DFT results

PBEsol run on delafossite AgInO2 (space group R-3m) (remark: doubtful: it relaxed to a cell whose proportions differ from the given one's by over 8%) finished: coefficient of linear expansion at room temperature averaged over the three principal axes = 6.083 ×10⁻⁶ K⁻¹, Grüneisen constant γ at room temperature = 0.922, molar heat capacity at constant pressure and 300 K = 83.00 J/(mol K), entropy S at T = 298.15 K = 107.96 J/(mol K)
PBEsol run on Ca4H7F (space group P-43m) finished: coefficient of linear expansion at room temperature averaged over the three principal axes = 13.51 ×10⁻⁶ K⁻¹, Grüneisen constant γ at room temperature = 1.156, molar heat capacity at constant pressure and 300 K = 168.7 J/(mol K), entropy S at T = 298.15 K = 159.6 J/(mol K), Δn (ne − no) = 0.000
PBEsol run on Ti3AlN4 (space group Pm-3m) finished: coefficient of linear expansion at room temperature averaged over the three principal axes = 7.273 ×10⁻⁶ K⁻¹, Grüneisen constant γ at room temperature = 1.885, molar heat capacity at constant pressure and 300 K = 148.08 J/(mol K), entropy S at T = 298.15 K = 116.16 J/(mol K)
PBEsol run on MgGeP2 (space group I-42d) finished: coefficient of linear expansion at room temperature averaged over the three principal axes = 3.016 ×10⁻⁶ K⁻¹, Grüneisen constant γ at room temperature = 0.374, molar heat capacity at constant pressure and 300 K = 87.32 J/(mol K), entropy S at T = 298.15 K = 105.44 J/(mol K)
PBEsol run on fluorite-type SrCl2 (space group Fm-3m) finished: coefficient of linear expansion at room temperature averaged over the three principal axes = 22.84 ×10⁻⁶ K⁻¹, Grüneisen constant γ at room temperature = 1.817, molar heat capacity at constant pressure and 300 K = 74.67 J/(mol K), entropy S at T = 298.15 K = 113.97 J/(mol K); vs expt.: linear thermal expansion coefficient 24.2 10⁻⁶/K (300 K, cast, smoothed values, fused quartz push-rod dilatometry), heat capacity 76.08 J/(mol K) (298.46 K), standard entropy 114.9 J/(mol K) (298 K)
r²SCAN run on chalcopyrite CuInSe2 (space group I-42d) finished: coefficient of linear expansion at room temperature averaged over the three principal axes = 8.289 ×10⁻⁶ K⁻¹, Grüneisen constant γ at room temperature = 0.932, molar heat capacity at constant pressure and 300 K = 96.32 J/(mol K), entropy S at T = 298.15 K = 158.96 J/(mol K); vs expt.: linear thermal expansion coefficient 6.6 10⁻⁶/K (chalcopyrite, 300 K), standard entropy 163 J/(mol K) (298 K, EMF)
r²SCAN run on CdSe (space group Cmc21) finished: coefficient of linear expansion at room temperature averaged over the three principal axes = 3.594 ×10⁻⁶ K⁻¹, Grüneisen constant γ at room temperature = 0.406, molar heat capacity at constant pressure and 300 K = 48.22 J/(mol K), entropy S at T = 298.15 K = 86.56 J/(mol K); vs expt.: CdSe (P63mc): linear thermal expansion coefficient 3.8 10⁻⁶/K (300 K), heat capacity 11.855 cal/(mol K) (298 K); CdSe (α, P63mc): standard entropy 86.3 J/(mol K) (298.15 K, emf)
PET-OMAD-S (machine-learned potential) run on Ru4Al3Sn (space group Im-3m) finished: coefficient of linear expansion at room temperature averaged over the three principal axes = 8.398 ×10⁻⁶ K⁻¹, Grüneisen constant γ at room temperature = 1.906, molar heat capacity at constant pressure and 300 K = 184.16 J/(mol K), entropy S at T = 298.15 K = 217.92 J/(mol K)
PET-OMAD-S (machine-learned potential) run on antiperovskite Sr3NSb (space group Pm-3m) finished: coefficient of linear expansion at room temperature averaged over the three principal axes = 8.559 ×10⁻⁶ K⁻¹, Grüneisen constant γ at room temperature = 0.862, molar heat capacity at constant pressure and 300 K = 118.05 J/(mol K), entropy S at T = 298.15 K = 195.60 J/(mol K)
PET-OMAD-S (machine-learned potential) run on SrHg (space group Pm-3m) finished: coefficient of linear expansion at room temperature averaged over the three principal axes = 25.34 ×10⁻⁶ K⁻¹, Grüneisen constant γ at room temperature = 1.747, molar heat capacity at constant pressure and 300 K = 51.30 J/(mol K), entropy S at T = 298.15 K = 108.36 J/(mol K)
r²SCAN run on CsSiH3 (space group P21/m) (remark: doubtful) finished: coefficient of linear expansion at room temperature averaged over the three principal axes = 53.65 ×10⁻⁶ K⁻¹, Grüneisen constant γ at room temperature = 1.447, molar heat capacity at constant pressure and 300 K = 80.25 J/(mol K), entropy S at T = 298.15 K = 121.50 J/(mol K)
PBEsol run on A15 Nb3Rh finished: coefficient of linear expansion at room temperature averaged over the three principal axes = 5.682 ×10⁻⁶ K⁻¹, Grüneisen constant γ at room temperature = 1.552, molar heat capacity at constant pressure and 300 K = 97.64 J/(mol K), entropy S at T = 298.15 K = 133.40 J/(mol K)
PBEsol run on B2 ScRu (space group Pm-3m) finished: coefficient of linear expansion at room temperature averaged over the three principal axes = 8.842 ×10⁻⁶ K⁻¹, Grüneisen constant γ at room temperature = 1.655, molar heat capacity at constant pressure and 300 K = 48.56 J/(mol K), entropy S at T = 298.15 K = 63.44 J/(mol K)
PET-OMAD-S (machine-learned potential) run on YSc3Ag4 (space group Im-3m) finished: coefficient of linear expansion at room temperature averaged over the three principal axes = 16.01 ×10⁻⁶ K⁻¹, Grüneisen constant γ at room temperature = 1.941, molar heat capacity at constant pressure and 300 K = 198.64 J/(mol K), entropy S at T = 298.15 K = 335.92 J/(mol K)
r²SCAN run on ScAl3 (space group R-3m) finished: coefficient of linear expansion at room temperature averaged over the three principal axes = 11.76 ×10⁻⁶ K⁻¹, Grüneisen constant γ at room temperature = 1.542, molar heat capacity at constant pressure and 300 K = 90.48 J/(mol K), entropy S at T = 298.15 K = 91.32 J/(mol K); vs expt.: ScAl3 (Pm-3m): linear thermal expansion coefficient 16 10⁻⁶/K (polycrystal, 298 to 1173 K, push-rod dilatometry)
PBEsol run on rock salt HfC finished: coefficient of linear expansion at room temperature averaged over the three principal axes = 5.345 ×10⁻⁶ K⁻¹, Grüneisen constant γ at room temperature = 1.603, molar heat capacity at constant pressure and 300 K = 37.90 J/(mol K), entropy S at T = 298.15 K = 38.84 J/(mol K); vs expt.: linear thermal expansion coefficient 6.3 10⁻⁶/K (ceramic, mean up to the given temperature), heat capacity 38.2 J/(mol K), standard entropy 40.1 J/(mol K) (298 K)